* KTiF2Cl2 (space group P4/mmm): r²SCAN unit-cell parameter a 3.912 Å, c-axis length 8.255 Å
* monoclinic Bi8Se3 (space group C2/m), Te incorporated on the Se sublattice (6-fold site), 1 out of 9: r²SCAN+D3(BJ) unit-cell parameter a 7.599 Å, unit cell dimension b 4.367 Å, c-axis length 21.75 Å, average distance from the dopant site to its 6 nearest neighbors 3.183 Å, per-atom volume change ΔV/V0 0.859 %
* tetragonal CsPb2Br5: r²SCAN-L unit-cell parameter a 8.531 Å, c-axis length 15.397 Å; vs lab value: a = 8.476, c = 15.197 Å (powder XRD)
* antifluorite potassium selenide (space group Fm-3m): vdW-DF3-opt2 unit-cell parameter a 7.618 Å; vs lab value: a = 7.68 Å (fluorite, X-ray diffraction)
* orthorhombic MgZn3STe3 (space group Amm2): HSE unit-cell parameter a 4.274 Å, unit cell dimension b 8.557 Å, c-axis length 12.11 Å, crystallographic density Dx 4.766 g/cc, average nearest-neighbor distance 2.558 Å, distance from zinc to the closest atom in its first coordination shell 2.427 Å
* VMo3 (space group Immm): r²SCAN unit-cell parameter a 3.110 Å, unit cell dimension b 4.392 Å, c-axis length 8.786 Å, crystallographic density Dx 9.375 g/cc, average nearest-neighbor distance 2.690 Å, minimum nearest-neighbour distance 2.690 Å
* CoAu2Cu3Sn6 (space group P3m1): r²SCAN unit-cell parameter a 4.147 Å, c-axis length 15.71 Å
* cubic praseodymium hexaboride (PrB6) (space group Pm-3m): r²SCAN+D4 unit-cell parameter a 4.130 Å; vs lab value: a = 4.121 Å (CaB6 type)
* chalcopyrite silver gallium selenide: LDA unit-cell parameter a 5.836 Å, c-axis length 11.023 Å; vs lab value: a = 5.992, c = 10.886 Å (chalcopyrite)
* orthorhombic sodium metasilicate (Na2SiO3) (space group Cmc21): HSEsol unit-cell parameter a 10.465 Å, unit cell dimension b 6.041 Å, c-axis length 4.772 Å; vs lab value: a = 10.43, b = 6.02, c = 4.81 Å (diffraction, on the paper's own axes)
* pyrochlore lead metastannate, under an applied pressure of 4 GPa: r²SCAN unit-cell parameter a 10.53 Å, crystallographic density Dx 8.520 g/cc, average nearest-neighbor distance 2.152 Å, distance from oxygen to the closest atom in its first coordination shell 2.046 Å, first-shell O bond distance (max.) 2.046 Å, volumetric strain -2.692 %; vs lab value: PbSnO3 (phase not stated) at ambient pressure: density 8.1 g/cm³; PbSnO3 (Fd-3m) at ambient pressure: a = 10.719 Å (diffraction)
* trigonal Fe7Al2 (space group P-3m1), (0001)-plane biaxial strain: +2.4%: r²SCAN unit-cell parameter a 4.194 Å, c-axis length 7.405 Å, crystallographic density Dx 6.548 g/cc, average nearest-neighbor distance 2.428 Å, distance from iron to the closest atom in its first coordination shell 2.388 Å, first-shell Fe bond distance (max.) 2.959 Å
* tetragonal Ti3MoCuNi (space group I4/mmm): r²SCAN unit-cell parameter a 4.428 Å, c-axis length 17.73 Å, crystallographic density Dx 6.915 g/cc, average nearest-neighbor distance 2.632 Å, distance from copper to the closest atom in its first coordination shell 2.633 Å, first-shell Cu bond distance (max.) 3.132 Å
* tetragonal Ca2Ir2GaSi (space group P4mm), Y incorporated on the Ca sublattice (8-fold site), 1 out of 8: r²SCAN unit-cell parameter a 4.194 Å, c-axis length 6.903 Å, average distance from the dopant site to its 8 nearest neighbors 3.026 Å, per-atom volume change ΔV/V0 -0.613 %
* HfNiAl (space group P-62m), -2.4% uniaxial strain along [1-100]: r²SCAN unit-cell parameter a 6.688 Å, c-axis length 3.539 Å, crystallographic density Dx 9.552 g/cc, average nearest-neighbor distance 2.541 Å, distance from hafnium to the closest atom in its first coordination shell 2.681 Å, first-shell Hf bond distance (max.) 2.994 Å
* triclinic thallium antimony sulfide: r²SCAN unit-cell parameter a 6.241 Å, unit cell dimension b 6.453 Å, angle between the b and c axes 101.19 deg, interaxial angle β 97.36 deg, unit-cell parameter γ 104.09 deg; vs lab value: a = 6.123, b = 6.293, c = 11.838 Å (on the paper's own axes)
* tetragonal SrWPO2 (space group P4/mmm), under an applied pressure of 4 GPa: r²SCAN unit-cell parameter a 4.005 Å, c-axis length 4.768 Å, crystallographic density Dx 7.263 g/cc, average nearest-neighbor distance 2.245 Å, average of the 4 shortest interatomic distances from the W site 2.002 Å
* tetragonal Cu2CrS4 (space group P-42m), (001)-plane biaxial strain: -2%: r²SCAN+rVV10 unit-cell parameter a 5.103 Å, c-axis length 5.180 Å, crystallographic density Dx 3.784 g/cc, average nearest-neighbor distance 2.154 Å, distance from chromium to the closest atom in its first coordination shell 2.124 Å, first-shell Cr bond distance (max.) 2.124 Å
* triclinic Mg13Ag2 (space group P-1), Au incorporated on the Ag sublattice, 1 out of 6: r²SCAN unit-cell parameter a 5.863 Å, unit cell dimension b 7.531 Å, c-axis length 8.028 Å, average distance from the dopant site to its 9 nearest neighbors 2.882 Å, per-atom volume change ΔV/V0 -0.203 %
* tetragonal KTlH2Cl4 (space group I422): r²SCAN unit-cell parameter a 6.994 Å, c-axis length 7.897 Å, crystallographic density Dx 3.329 g/cc, average nearest-neighbor distance 1.991 Å
* CaAl4 (space group I4/mmm), Sc substituting for Ca, 1 in 9: r²SCAN unit-cell parameter a 4.308 Å, c-axis length 11.19 Å, average distance from the dopant site to its 16 nearest neighbors 3.389 Å, per-atom volume change ΔV/V0 -1.205 %
* tetragonal Ti2Nb3Ru5 (space group P4/mmm), under an applied pressure of 2.5 GPa: r²SCAN unit-cell parameter a 3.070 Å, c-axis length 15.96 Å, crystallographic density Dx 9.711 g/cc, average nearest-neighbor distance 2.675 Å, distance from titanium to the closest atom in its first coordination shell 2.636 Å, first-shell Ti bond distance (max.) 2.642 Å
* orthorhombic Cr3Co (space group Immm): GGA-PBEsol unit-cell parameter a 2.853 Å, unit cell dimension b 3.945 Å, c-axis length 7.777 Å, crystallographic density Dx 8.154 g/cc, average nearest-neighbor distance 2.367 Å, average distance from Co to its 14 nearest neighbors 2.586 Å
* rhombohedral CoPtGe4 (space group R-3m), Ga incorporated on the Pt sublattice, 1 out of 4: r²SCAN unit-cell parameter a 4.009 Å, c-axis length 21.37 Å, average distance from the dopant site to its 8 nearest neighbors 2.673 Å, per-atom volume change ΔV/V0 1.154 %